[r2SCAN+rVV10] Nd₃MnBi₅ (P6₃/mcm): nearest-neighbour Mn–Bi distance = 2.95 Å, nearest-neighbour Bi–Bi distance = 3.22 Å, nearest-neighbour Nd–Bi distance = 3.22 Å
[r2SCAN+rVV10] Y₂CuInTe₄ (Cmcm): formation energy relative to the convex hull = 62 meV/atom, atomisation energy per atom = 4.29 eV atom⁻¹, ρ = 5.98 g cm⁻³, formation enthalpy with spin-orbit coupling = -1.090 eV atom⁻¹
[DFT-r2SCAN] Fe₂Zn (Cmcm): magnetization M = 1.63 μB/atom
[PBEsol on HSE06 bands with spin–orbit coupling] ordered In₀.₂₅Al₀.₇₅Sb (P4̄3m), n-type conduction: maximum phonon energy = 40 meV
[DFT-r2SCAN] Zr₄MoC₅ (R3̄m): magnetization M = 0.00 μB/atom
[DFT-r2SCAN] Nb₂CrRu (Fm3̄m): Fermi-level DOS projected onto Nb 4d orbitals (per eV per Nb atom) = 0.25, Fermi-level DOS projected onto Cr 3d orbitals (per eV per Cr atom) = 0.54, Fermi-level DOS projected onto Ru 4d orbitals (per eV per Ru atom) = 0.19
[DFT-PBEsol] Cs₂ThIBr₅ (Cm) (remark: doubtful): hole effective mass (harmonic mean over directions) = 2.994 m_0
[PET-OMAD-S (machine-learned potential)] ZnCuSn₂P₃Sb (P1): lowest zone-centre optic mode frequency (negative when imaginary) = 61.22 cm⁻¹
[DFT-r2SCAN] CoAl₇O₁₂ (R3̄): compression modulus = 258 GPa
[DFT-r2SCAN] Ca₃Pd₂As₄ (C2/m): nearest-neighbour Pd–As distance = 2.55 Å, nearest-neighbour Ca–As distance = 2.90 Å
[strained cells' stresses (r2SCAN)] Mg6Se5S (C2/m): P-wave modulus (AMSET input) = 132 GPa
[DFT-r2SCAN] Ba₄GeBi (C2/c): density of states at the Fermi level with spin-orbit coupling = 0.46 per eV per atom
[r2SCAN+U] Fe3B7O14 (Cc): ΔH_f = -2.39 eV atom⁻¹
[DFT-r2SCAN] La2Co3NiP4 (P-4m2), (001) surface, ending in Co over 2 P and, on the other side, ending in La over P: mean E_surf = 1.74 J/m^2, mean direction-averaged surface stress (tensile positive) = 1.2 N/m
[r2SCAN+rVV10] Ba₂SnTe₅ (Pnma): mean atoms-in-molecules (AIM) charge on Ba = 1.41 e, mean atoms-in-molecules (AIM) charge on Sn = 0.76 e, mean atoms-in-molecules (AIM) charge on Te = -0.71 e
[r2SCAN+U+rVV10 and HSE06] K₃Mo₂Br₉ (P6₃/m): band center of the strongest IR absorption = 245 cm⁻¹, intensity of the strongest IR band = 348 km/mol, sum of IR intensities = 1017 km/mol, highest infrared-active longitudinal optical mode frequency = 259 cm⁻¹
[DFT-r2SCAN] cubic CsClO4 (F-43m), (100) surface: E_vac − E_VBM = 7.40 eV
[DFT-r2SCAN] Ta2NbZn (P4/mmm): wavelength of the reflectance dip = 460 nm, reflectance R(λ_dip) = 52 %
[DFT-PBEsol] NiPtPdCu (F4̄3m) (remark: doubtful: the cell is unstable against strain in DFT): C11 = 196.5 GPa, C12 = 224.8 GPa, C44 = 130.2 GPa
[PET-OMat-S (machine-learned potential)] La2Zr2O7 (Fd-3m), +1.2% biaxial strain in the (111) plane: cell volume per atom = 14.8 A^3/atom [expt.: unstrained La2Zr2O7 (Fd-3m): volume 14.35 Å³/atom (diffraction)]
[DFT-r2SCAN] Ir₂Ta₉S₆ (P6̄2m): nearest-neighbour Ta–S distance = 2.37 Å, nearest-neighbour Ir–Ta distance = 2.59 Å
[r2SCAN with HSE06 band edges] post-perovskite MgGeO₃ (Cmcm), Al_Ge center (remark: further charges may be stable): transition level ε(−/0) measured from the VBM = 1.42 eV, transition level ε(−/0) measured down from the CBM = 3.32 eV
[DFT-r2SCAN] h-BN (P63/mmc), Al on B's site next to a vacancy of B (remark: v_B can rearrange into a lower defect): binding energy E_b (energy cost of separating the pair) for Al_B[0] + V_B[−] → (Al_B–V_B)[−] = 1.37 eV
[DFT-r2SCAN] AgGa6Sn (P-1), 119Sn Mössbauer spectrum: δ(Sn) relative to CaSnO₃ or SnO₂ = 2.54 mm/s, Mössbauer quadrupole splitting of tin = 1.07 mm/s, principal EFG component V_zz at the Sn site = -12.8 ×10²¹ V/m², Sn-site field-gradient asymmetry parameter = 0.19